Comparing methods with experiment: bulk modulus

hcp Zn (P63/mmc)
- calculated, SCAN, Reuss's bound, as under hydrostatic pressure: 60.6 GPa
- calculated, PBEsol: 85.14 GPa
- calculated, LDA: 97.5 GPa
- calculated, r2SCAN+D3, Reuss's bound, as under hydrostatic pressure: 79.2 GPa
- calculated, PBE: 67.24 GPa
- calculated, r²SCAN: 80 GPa
- calculated, HSE06: 66.9 GPa
- calculated, HSE06+D3: 82.5 GPa
- expt.: 69.4 GPa (hcp, polycrystal, 293 K)
- expt.: 63 GPa (hcp, 300 K, synchrotron XRD in diamond-anvil cell)

Be2SiO4 (R-3)
- calculated, vdW-DF2: 172 GPa
- calculated, r2SCANh: 194 GPa
- calculated, PBEsol: 182 GPa
- calculated, optB86b-vdW: 180 GPa
- calculated, PBE: 175 GPa
- calculated, HSE06: 191 GPa
- calculated, PBE0: 191 GPa
- calculated, BEEF-vdW: 172 GPa
- expt.: 201 GPa (phenakite, single crystal, isothermal, single-crystal XRD compression)
- expt.: 208.6 GPa (phenakite, 298 K)
- expt.: 212.8 GPa (isotropic average of measured elastic constants)

ZnAs2 (P21/c)
- calculated, r²SCAN: 60 GPa
- calculated, r2SCAN+rVV10: 63 GPa
- expt.: 56 GPa

hematite (Fe2O3)
- calculated, AM05: 169 GPa
- calculated, r²SCAN: 211 GPa
- calculated, RPA, on the r2SCAN+U structure: 208 GPa
- calculated, HSE06: 220 GPa
- calculated, r2SCAN+U, Reuss's bound at 300 K: 207 GPa
- calculated, LDA: 306 GPa
- calculated, PBE: 171 GPa
- calculated, rVV10: 169 GPa
- expt.: 231 GPa (powder, X-ray diffraction under hydrostatic compression below 30 kbar)
- expt.: 225 GPa (hematite, isothermal)
- expt.: 222 GPa (haematite, 298 K, isothermal, K' fixed at 4.53, X-ray diffraction)
- expt.: 207 GPa (hematite)

Ca5Al2Sb6 (Pbam)
- calculated, r²SCAN: 43 GPa
- calculated, r2SCAN+rVV10: 45 GPa
- expt.: 39.4 GPa (polycrystal, 300 K, ultrasonic sound velocities)

ThP (Fm-3m)
- calculated, PBEsol: 122 GPa
- calculated, r²SCAN: 117 GPa
- expt.: 137 GPa (high-pressure X-ray diffraction)

t-Se
- calculated, PBEsol: 29.18 GPa
- calculated, r2SCAN+D3(BJ): 19.31 GPa
- calculated, PBE: 9.47 GPa
- calculated, r²SCAN: 14.22 GPa
- calculated, AM05: 19.64 GPa
- calculated, rev-vdW-DF2: 24.23 GPa
- calculated, PET-OMat-S+D3(BJ) (machine-learned potential): 24.87 GPa
- calculated, LDA: 39.1 GPa
- expt.: 9.1 GPa (hexagonal, 298 K)
- expt.: 9 GPa
- expt.: 7.9 GPa (298 K, isothermal, crystalline)

MgFe2O4 (Fd-3m)
- calculated, r²SCAN: 173 GPa
- calculated, r2SCAN+U: 174 GPa
- expt.: 170.5 GPa (spinel, 300 K, powder XRD equation of state)
- expt.: 182 GPa (inverse spinel, powder)